Computed values

At the r2SCAN+rVV10 level, ZrTaS4 (P2/m, monoclinic) shows a width of the hyperbolic region of 0.82 eV and an interband ε_2 averaged over 800–2500 nm of 1.5. According to r2SCAN meta-GGA, YInSe3 (P21/m, monoclinic) has a calculated smallest valence-to-conduction band gap at the same k-point of 1.748 eV. According to DFT (PBEsol), CsK2BiF6 (R3, rhombohedral) (pressure: 6 GPa) has a lowest optical phonon frequency at Γ (imaginary shown as negative) of 71.86 cm⁻¹, an average ε_∞ of 2.530, a static refractive index n(0) averaged over directions of 1.591 and a birefringence Δn (n_e − n_o) of -0.024. At the PET-OMat-S (machine-learned potential) level, strontium orthosilicate (I4/mmm, tetragonal) shows a C44 of 77.73 GPa, a ν_VRH of 0.235, a polycrystalline longitudinal sound velocity of 6.714 km/s, a polycrystalline shear wave velocity of 3.951 km/s and a Debye temperature from elastic constants of 564.2 K. At the r2SCAN+rVV10 level, LaHICl (P63mc, hexagonal) (at a temperature of 300 K) shows a frequency ω at which the normalized cumulative κ_L of 100 nm grains reaches 50% of 58 cm⁻¹ and a frequency ω at which the normalized cumulative κ_L of 100 nm grains reaches 90% of 129 cm⁻¹. According to r2SCAN meta-GGA, CrIr3 (Pm-3m) has a spontaneous magnetization of 0.28 T, an absolute spin polarisation at the Fermi level of 46 % and an energy gain of the FM state over the most stable alternative spin configuration of 98 meV per magnetic atom. At the r2SCAN+rVV10 level, NaNbSiSb (P4/nmm) shows a magnetic moment per atom of 0.00 μ_B/atom. At the r2SCAN+U level, Cu7Mn11O24 (C2/m, monoclinic) shows an electron occupation of the 3d subshell per copper atom of 9.6, an occupied Cu 3d band center relative to the valence band maximum of -2.04 eV, an electron occupation of the 3d subshell per manganese atom of 4.9, an occupied Mn 3d band center relative to the valence band maximum of -5.02 eV, an electron occupation of the 2p subshell per oxygen atom of 5.0 and an occupied O 2p band center relative to the valence band maximum of -4.90 eV. According to HSE06 hybrid DFT, thallium molybdate (C2, monoclinic) has an electronic contribution to the dielectric constant of 4.07, a RI of 2.02, an optical birefringence of 0.062, a normal-incidence reflectance below the band gap of 0.114 and an electronic part of the polarisability (α_el) of 16.5 Å³ per formula unit. At the r2SCAN+rVV10 with HSE06 band edges level, F on Se's site in Cs2Ac2ZrSe6 (C2/m) (site 8j at 0.21 0.15 0.69, in the growth that favours it most) (remark: further charges may be stable) shows a ΔH_f (E_F = E_VBM + E_g/2) of 0.66 eV. According to r2SCAN meta-GGA, Y3Mg2AgAu3 (Amm2, orthorhombic) has a Re(ε) at 633 nm of -5.5 and an imaginary permittivity ε″ at 633 nm of 19. According to r2SCAN meta-GGA, Ba5LaTh25P32 (P2/m) has a surface energy of the most stable facet and termination of 0.84 J m⁻². At the r2SCAN+SOC level, NbV5Sn2 (P-4m2, tetragonal) shows a μ_orb of Nb (spins ∥ [1 −1 0]) of -0.005 μ_B and a μ_orb of Nb (spins ∥ [110]) of -0.005 μ_B. According to PET-MAD-S 1.6 (machine-learned potential), Be4ZrTi (Immm, orthorhombic) (+1% biaxial strain in (001), no Poisson relaxation) has a lowest optical phonon frequency at Γ (imaginary shown as negative) of -48.41 cm⁻¹. According to r2SCAN+rVV10, C2H9N5O7 (P-1, triclinic) has a band gap pressure coefficient of -101 meV/GPa, a calculated ∂E_g/∂(ln V) of 2.79 eV, a calculated change in the smallest direct energy gap per unit volumetric strain of 2.19 eV and a B of 27.5 GPa. According to r2SCAN meta-GGA, the 119Sn Mössbauer spectrum of Y2MgSn2 (Immm) has a Sn Mössbauer isomer shift with respect to CaSnO3 or SnO2 of 1.84 mm/s, an electric quadrupole splitting at the tin nucleus of -1.57 mm/s, a V_zz at the Sn nucleus of 18.7 ×10²¹ V/m² and an asymmetry parameter of the electric field gradient at Sn of 0.30. At the r2SCAN meta-GGA level, Be3SiB2 (P42/nmc) shows a K_0 of 164 GPa. At the BEEF-vdW level, CuNb3O8 (P21/c, monoclinic) shows a unit cell dimension a of 7.673 Å, a lattice parameter b of 5.099 Å, a c-axis lattice parameter of 15.587 Å and a lattice parameter β of 106.80 °. In the lab, CuNb3O8 (P21/c) shows a = 7.536 Å (powder X-ray diffraction, on the paper's own axes). According to r2SCAN meta-GGA, Sr2YPdO6 (P21/c, monoclinic) has a spontaneous magnetization of 0.085 T and a spin polarization P at the Fermi energy of -99 %. According to r2SCAN+U shifted to the HSE06 gap, FeGaIrO6 (P-31c, trigonal) has a refractive index for 589 nm light polarised normal to the c axis of 3.70 and a c-axis refractive index at 589 nm of 3.28. At the r2SCAN+D3(BJ)-ATM level, LaLuCu2O2Te2 (P4mm, tetragonal) shows a lowest optical phonon frequency at Γ (imaginary shown as negative) of 39.35 cm⁻¹, an average ε_∞ of 8.306 and a static refractive index n(0) averaged over directions of 2.882. According to DFT (PBEsol), KTlZn2As2 (P-3m1, trigonal) has an average volume per atom of 25.0 Å^3/atom. According to PET-OMat-S (machine-learned potential), La2Y2GePTe2 (P2/m) has a G_VRH of 35.05 GPa, a VRH-averaged elastic modulus E of 88.09 GPa, an ω_max(Γ) of the simulation cell of 253.8 cm⁻¹, a mixing energy relative to La4GePTe2 and Y4GePTe2 in the P2/m structure of 21.62 meV atom⁻¹, a ν_VRH of 0.257 and a polycrystalline longitudinal sound velocity of 4.312 km/s. According to r2SCAN meta-GGA, Ac2AgPuO8 (P-1) has a Bader partial charge averaged over Ag sites of 1.13 e, a Bader partial charge averaged over Ac sites of 2.34 e, a Bader partial charge averaged over Pu sites of 2.76 e and a Bader partial charge averaged over O sites of -1.07 e.